DFT results

We ran HSE06 on CrSiSe3 [R-3] and found that its high-frequency dielectric constant is 8.08, its refractive index (RI) is 2.84, its double refraction is 0.745, its reflectivity below the band gap is 0.230 and its optical polarizability is 18.5 Å³ per formula unit. Experiment gives NaAlO2 (Pna21) a refractive index of 1.566 (at 589 nm). We ran r²SCAN on NaAlO2 [Pna21] and found that its high-frequency dielectric constant is 2.49, its ionic dielectric constant ε_ion is 3.03, its refractive index (RI) is 1.58, its double refraction is 0.015, its reflectivity below the band gap is 0.050 and its optical polarizability is 3.90 Å³ per formula unit. We ran HSE06 on Ag3AsS4 [P-43n] and found that its high-frequency dielectric constant is 6.47, its refractive index (RI) is 2.54, its double refraction is 0.000, its reflectivity below the band gap is 0.190 and its optical polarizability is 26.7 Å³ per formula unit. When MgHfWO6 [P4_2nm] is calculated with HSE06, the high-frequency dielectric constant is 4.41, the refractive index (RI) is 2.10, the double refraction is 0.074, the reflectivity below the band gap is 0.126 and the optical polarizability is 13.2 Å³ per formula unit. We ran HSE06 on SrCa2SbN [P4/mmm] and found that its high-frequency dielectric constant is 8.16, its refractive index (RI) is 2.86, its double refraction is 0.101, its reflectivity below the band gap is 0.232 and its optical polarizability is 20.6 Å³ per formula unit. When DyPtSb [F-43m] is calculated with r²SCAN, the high-frequency dielectric constant is 17.9, the ionic dielectric constant ε_ion is 1.44, the refractive index (RI) is 4.24, the double refraction is 0.000, the reflectivity below the band gap is 0.382 and the optical polarizability is 14.4 Å³ per formula unit. As measured, CdGa2Te4 (I-4) has a refractive index of 3 (spectroscopic ellipsometry). We ran r2SCAN and r2SCAN+rVV10 on defect chalcopyrite CdGa2Te4 [I-4] and found that its high-frequency dielectric constant is 8.70, its ionic dielectric constant ε_ion is 2.73, its refractive index (RI) is 2.95, its double refraction is 0.025, its reflectivity below the band gap is 0.244 and its optical polarizability is 38.4 Å³ per formula unit. We ran HSE06 on Fe3Sb2O4Br4 [Cmce] and found that its high-frequency dielectric constant is 4.04, its refractive index (RI) is 2.01, its double refraction is 0.164, its reflectivity below the band gap is 0.113 and its optical polarizability is 33.9 Å³ per formula unit. We ran HSE06 on monoclinic Rb2MoO4 and found that its high-frequency dielectric constant is 2.55, its refractive index (RI) is 1.60, its double refraction is 0.016, its reflectivity below the band gap is 0.053 and its optical polarizability is 11.5 Å³ per formula unit. When MgZnO2 [R-3m] is calculated with r²SCAN, the high-frequency dielectric constant is 3.71, the ionic dielectric constant ε_ion is 12.0, the refractive index (RI) is 1.93, the double refraction is 0.017, the reflectivity below the band gap is 0.100 and the optical polarizability is 4.31 Å³ per formula unit. When Al2GeTe [I-42d] is calculated with r²SCAN, the high-frequency dielectric constant is 10.04. When LiCa3RuO6 [R-3c] is calculated with r2SCAN and HSE06, the high-frequency dielectric constant is 4.41, the ionic dielectric constant ε_ion is 11.9, the refractive index (RI) is 2.10, the double refraction is 0.015, the reflectivity below the band gap is 0.126 and the optical polarizability is 16.7 Å³ per formula unit. We ran r²SCAN on MgPtAu2O4 [P2/m] and found that its high-frequency dielectric constant is 10.6, its ionic dielectric constant ε_ion is 2.32, its refractive index (RI) is 3.26, its double refraction is 0.553, its reflectivity below the band gap is 0.281 and its optical polarizability is 18.6 Å³ per formula unit. We ran r2SCAN and r2SCAN+rVV10 on ZrP2Se6 [R3] and found that its high-frequency dielectric constant is 7.47, its ionic dielectric constant ε_ion is 2.95, its refractive index (RI) is 2.73, its double refraction is 0.569, its reflectivity below the band gap is 0.216 and its optical polarizability is 39.9 Å³ per formula unit. We ran HSE06 on Ca3MgO4 [Pmmm] and found that its high-frequency dielectric constant is 3.33, its refractive index (RI) is 1.82, its double refraction is 0.004, its reflectivity below the band gap is 0.085 and its optical polarizability is 10.6 Å³ per formula unit. When Dy3CuSnS7 [P6_3] is calculated with HSE06, the high-frequency dielectric constant is 6.69, the refractive index (RI) is 2.59, the double refraction is 0.010, the reflectivity below the band gap is 0.196 and the optical polarizability is 39.9 Å³ per formula unit. When Y3ScO6 [R-3] is calculated with HSE06, the high-frequency dielectric constant is 3.63, the refractive index (RI) is 1.91, the double refraction is 0.020, the reflectivity below the band gap is 0.097 and the optical polarizability is 15.7 Å³ per formula unit. We ran r²SCAN on SrCuSbS3 [P21/m] (remark: has imaginary modes) and found that its high-frequency dielectric constant is 8.25, its refractive index (RI) is 2.87, its double refraction is 0.523, its reflectivity below the band gap is 0.234, its optical polarizability is 23.2 Å³ per formula unit and its ω_LO,max is 285 cm⁻¹. When BaMoOF4 [Pbcm] is calculated with HSE06, the high-frequency dielectric constant is 3.81, the refractive index (RI) is 1.95, the double refraction is 0.824, the reflectivity below the band gap is 0.104 and the optical polarizability is 12.0 Å³ per formula unit. When Tm(OH)2Cl [P21/m] is calculated with HSE06, the high-frequency dielectric constant is 3.22, the refractive index (RI) is 1.80, the double refraction is 0.068, the reflectivity below the band gap is 0.081 and the optical polarizability is 6.84 Å³ per formula unit. When SrGa2O4 [P21] is calculated with r²SCAN, the high-frequency dielectric constant is 3.17, the ionic dielectric constant ε_ion is 6.31, the refractive index (RI) is 1.78, the double refraction is 0.026, the reflectivity below the band gap is 0.079 and the optical polarizability is 10.1 Å³ per formula unit. When YSiBO5 [P3_1] is calculated with HSE06, the high-frequency dielectric constant is 3.10, the refractive index (RI) is 1.76, the double refraction is 0.016, the reflectivity below the band gap is 0.076 and the optical polarizability is 8.23 Å³ per formula unit. When Sr3P3N7 [P2/c] is calculated with r²SCAN, the high-frequency dielectric constant is 4.26, the ionic dielectric constant ε_ion is 8.38, the refractive index (RI) is 2.06, the double refraction is 0.077, the reflectivity below the band gap is 0.121 and the optical polarizability is 21.9 Å³ per formula unit. We ran r²SCAN on LiSbF4 [P213] and found that its high-frequency dielectric constant is 2.55, its refractive index (RI) is 1.60, its double refraction is 0.000, its reflectivity below the band gap is 0.053, its optical polarizability is 6.52 Å³ per formula unit and its ω_LO,max is 646 cm⁻¹. We ran r2SCAN+U and HSE06 on AlCr2VO6 [R3] and found that its high-frequency dielectric constant is 4.76, its ionic dielectric constant ε_ion is 7.20, its refractive index (RI) is 2.18, its double refraction is 0.014, its reflectivity below the band gap is 0.138 and its optical polarizability is 12.6 Å³ per formula unit. We ran HSE06 on CrBe2 [P63/mmc] and found that its high-frequency dielectric constant is 20.6, its refractive index (RI) is 4.54, its double refraction is 0.236, its reflectivity below the band gap is 0.408 and its optical polarizability is 5.89 Å³ per formula unit. When MnGa4O8 [C2/m] is calculated with HSE06, the high-frequency dielectric constant is 4.17, the refractive index (RI) is 2.04, the double refraction is 0.237, the reflectivity below the band gap is 0.117 and the optical polarizability is 17.3 Å³ per formula unit. In experiments on SiO2 (phase not stated), the electronic permittivity is 2.3 (square of refractive index) and the size of the birefringence is 0.009. In experiments on SiO2 (quartz, P3121), the refractive index is 1.553 (at 589.3 nm, 293 K). When SiO2 [I-43m] is calculated with r²SCAN, the high-frequency dielectric constant is 1.88, the ionic dielectric constant ε_ion is 1.23, the refractive index (RI) is 1.37, the double refraction is 0.000, the reflectivity below the band gap is 0.025 and the optical polarizability is 3.06 Å³ per formula unit. When Sr(PF6)2 [P-4m2] is calculated with HSE06, the high-frequency dielectric constant is 1.80, the refractive index (RI) is 1.34, the double refraction is 0.001, the reflectivity below the band gap is 0.021 and the optical polarizability is 10.3 Å³ per formula unit. We ran r2SCAN+U and HSE06 on ZnCoCr4O8 [F-43m] and found that its high-frequency dielectric constant is 4.51, its ionic dielectric constant ε_ion is 4.82, its refractive index (RI) is 2.12, its double refraction is 0.000, its reflectivity below the band gap is 0.130 and its optical polarizability is 18.7 Å³ per formula unit. As measured, MoO3 (Pnma) has an electronic permittivity of 5 (300 K, average over directions) and a refractive index of 2.3. We ran HSE06 on MoO3-II [P2_1/m] and found that its high-frequency dielectric constant is 4.68, its refractive index (RI) is 2.16, its double refraction is 0.295, its reflectivity below the band gap is 0.135 and its optical polarizability is 6.50 Å³ per formula unit. We ran HSE06 on CdZnSeS [P3m1] and found that its high-frequency dielectric constant is 5.53, its refractive index (RI) is 2.35, its double refraction is 0.031, its reflectivity below the band gap is 0.163 and its optical polarizability is 13.8 Å³ per formula unit.